formula	symmetry	method	result	experiment
triclinic Al3Li2Cs2Cl13	P1, No. 1	r2SCAN+rVV10	theoretical minimum direct energy gap 5.96 eV	-
Si6ICl2	C2/m	HSE	theoretical minimum direct energy gap 2.26 eV	-
tetragonal thallium monoselenide	I4/mcm, No. 140	r2SCAN+rVV10	theoretical minimum direct energy gap 0.81 eV	smallest direct gap = 1.05 eV (along c, polarised optical measurement)
tetragonal TiZnCu2S4	I-4, No. 82	HSE	theoretical minimum direct energy gap 2.82 eV	-
hexagonal Sn2CaP2	P6_3/mmc, No. 194	HSE	theoretical minimum direct energy gap 1.49 eV	-
cubic AuCa2Sb	Fm-3m, No. 225	r²SCAN	theoretical minimum direct energy gap 0.52 eV	-
rhombohedral CeSrKSbO6	R3, No. 146	HSE	theoretical minimum direct energy gap 4.09 eV	-
KLuS2	R-3m	HSE	theoretical minimum direct energy gap 4.22 eV	-
BaBi2O6	P-31m	r²SCAN	theoretical minimum direct energy gap 2.00 eV	optical gap = 2.6 eV (diffuse reflectance)
trigonal Al2K2Sb2O7	P-3m1, No. 164	HSE	theoretical minimum direct energy gap 4.77 eV	-
K2CuP	Cmcm	r²SCAN	theoretical minimum direct energy gap 1.39 eV	-
orthorhombic NiH2F4	Fdd2, No. 43	HSE	theoretical minimum direct energy gap 6.46 eV; density 3.17 g/cm3	-
orthorhombic LiNa4F5	Immm, No. 71	r²SCAN	theoretical minimum direct energy gap 7.51 eV	-
monoclinic TlSbO2	P2/c, No. 13	HSE	theoretical minimum direct energy gap 1.69 eV	-
TeO3	R32	GGA-PBE	theoretical minimum direct energy gap 0.50 eV	-
cubic Sn2LiRb	Fd-3m, No. 227	HSE	theoretical minimum direct energy gap 1.19 eV	-
rhombohedral rubidium hexafluorobromate	R-3m, No. 166	HSE	theoretical minimum direct energy gap 5.20 eV	-
monoclinic Th2ScPSe4	C2/c, No. 15	HSE	theoretical minimum direct energy gap 1.32 eV	-
Pb3V2O8	P21/c	HSE	theoretical minimum direct energy gap 4.16 eV; theoretical energy gap including spin-orbit interaction 3.97 eV	-
orthorhombic ZnSrNa2Sb2	Pmc2_1, No. 26	HSE	theoretical minimum direct energy gap 0.63 eV	-
tetragonal SrBaBr2F2	P4mm, No. 99	HSE	theoretical minimum direct energy gap 6.09 eV	-
monoclinic K3P7S19	P2_1, No. 4	HSE	theoretical minimum direct energy gap 3.05 eV	-
rhombohedral rubidium lead fluoride	R3c, No. 161	DFT-LDA	theoretical minimum direct energy gap 4.21 eV	-
chalcopyrite silver indium telluride	-	HSE	theoretical minimum direct energy gap 0.99 eV	smallest direct gap = 1.12 eV (300 K, absorption)